Calculated properties

Crystal	Symmetry	System	experiment	Theory	Volume [Å³ per atom]
Ni3Fe	Pmmn	-2% biaxial strain in the (001) plane	unstrained Ni3Fe (Pm-3m): volume 11.14 Å³/atom (diffraction)	SevenNet-0 (machine-learned potential)	10.7
HgAu2SiSe4	Pmn2_1	-	-	GGA-PBEsol	24.6